{"compound": "rutile GeO2", "space_group": "P42/mnm", "system": "-2% uniaxial strain along [110]", "method": "PBEsol", "frequency of the lowest Γ-point optical mode (negative values denote imaginary frequencies) [1/cm]": 147.4, "average electronic part of the relative permittivity": 4.368, "long-wavelength refractive index n∞ averaged over polarisation directions": 2.090, "lab value": "unstrained GeO2 (P42/mnm): electronic permittivity 4.1 (in the basal plane); unstrained GeO2 (tetragonal, rutile, P42/mnm): refractive index 2.05"}
{"compound": "VAgLi2Cl6", "space_group": "R3", "method": "HSE06", "magnitude of the largest V magnetic moment within atomic spheres [μB]": 1.76}
{"compound": "Rb2YNpTe4", "space_group": "P2/m", "method": "r2SCAN+rVV10", "cell volume per atom [Å^3/atom]": 38}
{"compound": "Ga2Au2PdNiPt2", "space_group": "P4mm", "method": "HSE12s", "cell volume per atom [Å^3/atom]": 15}
{"compound": "BaPt5Ge3", "space_group": "Cmcm", "method": "r2SCAN", "DOS at the Fermi level [per eV per atom]": 0.38}
{"compound": "Al4Ag8La", "space_group": "I4/mmm", "system": "(110) surface, LaAl2-terminated, with 2 Ag beneath", "method": "r2SCAN", "work function [eV]": 3.0}
{"compound": "TiSi2(001) [Fddd]/hexagonal CdS(0001)A interface", "method": "r2SCAN+rVV10", "remark": "this method failed a lab check: work of separation", "interfacial work of separation [J/m^2]": 1.34}
{"compound": "ReY3O7", "space_group": "C222_1", "method": "r2SCAN and HSE06", "maximum polar LO phonon wavenumber [1/cm]": 813}
{"compound": "AlW2Ge3", "space_group": "Amm2", "method": "PBEsol", "incompressibility [GPa]": 189}
{"compound": "Pt3Zr", "space_group": "P6_3/mmc", "system": "(0001) surface", "method": "r2SCAN", "oxygen adsorption energy calculated with the r²SCAN functional [eV]": 0.17, "r²SCAN adsorption energy of CO [eV]": -1.46, "difference in adsorption energy (O minus CO) at the r2SCAN level [eV]": 1.63}
{"compound": "Pd2Ge0.762As0.238", "space_group": "P-62m", "system": "random alloy", "method": "r2SCAN", "formation energy [eV per atom]": -0.5}
{"compound": "Ga2Ni6Dy3", "space_group": "Im-3m", "method": "r2SCAN", "average Bader charge of Dy [e]": 1.30, "average Bader charge of Ni [e]": -0.54, "average Bader charge of Ga [e]": -0.30}
{"compound": "AlZnPtRu", "space_group": "F-43m", "system": "Mössbauer signal from 99Ru nuclei", "method": "r2SCAN", "isomer shift at Ru nuclei with respect to a metallic Ru absorber [mm/s]": -0.63, "ruthenium nuclear quadrupole coupling e²Qq [mm/s]": 0.00}
{"compound": "MoTi2Mg", "space_group": "P4/mmm", "method": "r2SCAN", "shear modulus of elasticity [GPa]": 37.5, "Young's modulus E [GPa]": 99.7, "Poisson's coefficient ν": 0.33, "ρ [g cm⁻³]": 5.06, "bulk modulus of elasticity [GPa]": 90.8, "AU": 0.89}
{"compound": "Pt2CuIn", "space_group": "P4/mmm", "method": "r2SCAN", "phonon energy ħω below which 50% of the resistivity ρ(77 K) arises [meV]": 10}
{"compound": "Np3K2CsS8", "space_group": "Pc", "method": "r2SCAN+rVV10", "μ_0M_s [T]": 0.21}